Calculated properties

* AuRbCl4 in C2/c: HSE06 calculated band gap 3.18 eV; vs experiment: optical gap 2.37 eV (layered ABX4 type, monoclinic, powder absorption spectroscopy)
* LaNaPo2 in R-3m: r²SCAN+rVV10 mean net atomic charge of Na from Bader analysis 0.85 e, mean net atomic charge of La from Bader analysis 1.68 e, mean net atomic charge of Po from Bader analysis -1.27 e
* SnNiDy in P-62m: r2SCAN optical absorption per unit volume of a small spherical particle in water between 400 and 700 nm 13 μm²/μm³, optical absorption per unit volume of a small spherical particle in water between 700 and 1350 nm 3.5 μm²/μm³
* Sc4RhAu2Ga in R-3m: PBEsol electronic density of states near the Fermi level (within about 0.2 eV) 0.654 states/eV per atom
* Mo2W5V in I4/mmm: r2SCAN DOS at EF 0.43 per eV per atom
* SnS2O6F2 in P21/c, (010) surface, 2 O termination above S, OF and OF, from the bulk band edges: HSE06 E_vac − E_CBM 3.32 eV
* Fe3Mn in P63/mmc: r2SCAN formation energy from the elements 0.13 eV atom⁻¹
* Ni6Co5V in Immm: r²SCAN + spin-orbit coupling spin-only saturation magnetization μ₀M_s 1.03 T
* AuPd4Mg3 in Cmmm: r2SCAN formation energy from the elements -0.66 eV atom⁻¹
* TiSnS2 in R-3m: r2SCAN Drude plasma energy ħΩ_p 5.14 eV, RMS Fermi velocity 6.11 ×10⁵ m/s, electrical resistivity times electron MFP 12.7 ×10⁻¹⁶ Ω m², min. plasma freq. 3.55 eV, plasma frequency along the direction where it is highest 5.78 eV, ρλ along the most favorable axis 10.7 ×10⁻¹⁶ Ω m²
* Ba2PdPoO6 in Fm-3m: r2SCAN 5p orbital population per Ba atom (occupied states) 5.9, mean energy of the filled barium 5p states measured from the valence band edge -11.72 eV, 4d orbital population per Pd atom (occupied states) 7.9, mean energy of the filled palladium 4d states measured from the valence band edge -3.79 eV, 6p orbital population per Po atom (occupied states) 1.5, mean energy of the filled polonium 6p states measured from the valence band edge -5.91 eV
* InNi2Mg2 in C2/c: r2SCAN Ni 3d PDOS at EF (states/eV/Ni atom) 0.41, In 5s PDOS at EF (states/eV/In atom) 0.051, In 5p PDOS at EF (states/eV/In atom) 0.44
* GaC5NH5I3 in P-1: r²SCAN+rVV10 Ga quadrupolar coupling constant CQ (absolute value) 4.74 MHz, highest Ga NQR frequency 2.40 MHz
* Pt8Sb in I4/mmm: r2SCAN magnetization M 0.00 μ_B/atom
* WGdBaKO6 in F-43m: r²SCAN + spin-orbit coupling gadolinium orbital moment m_orb for S ∥ a 0.012 μB
* Hf4NbAl3 in P4/mmm: r2SCAN average interband contribution to Im(ε) in the 800–2500 nm range 34
* ZnAuCa4 in P4/mmm, neutral vacant gold site, 24-atom host supercell, chemical potentials taken from the elemental phases: PBEsol formation energy 1.78 eV
* Se(10-10) [P3121]/SrTiO3(110) [Pm-3m] heterostructure: r²SCAN+rVV10 with HSE06 band edges band offset VBM(Se) − VBM(SrTiO3) 1.76 eV, band offset CBM(Se) − CBM(SrTiO3) -0.00163 eV
* AlAuSeS in Cm: HISS bulk modulus B0 82 GPa
* Zn9Ru2La3 in Immm: r2SCAN shear modulus 28.5 GPa, Young modulus 75.7 GPa, Poisson's ratio 0.33, density ρ 7.61 g/cc, bulk modulus (K) 70.4 GPa, universal elastic anisotropy (AU) 1.3
* C12H8MoN2O4Zn in P21/m: r²SCAN+rVV10 shifted to the HSE06 gap index of refraction for b-polarized light (589 nm) 1.73, n(589 nm) at 26° from the a axis 2.12, principal index of refraction at λ = 589 nm with vibration direction 15° from c 2.36
* VCuTl2Cl6 in P-3m1: r²SCAN+U+rVV10 ⟨V_Bader⟩(Tl) 30.1 Å^3, ⟨V_Bader⟩(Cu) 11.1 Å^3, ⟨V_Bader⟩(V) 9.2 Å^3, ⟨V_Bader⟩(Cl) 25.9 Å^3
* MgCu2GeSeS3 in Cm: r2SCAN formation energy from the elements -0.69 eV atom⁻¹
* AuLa2LiO2Se2 in P-4m2: HSE06 formation energy from the elements -2.36 eV atom⁻¹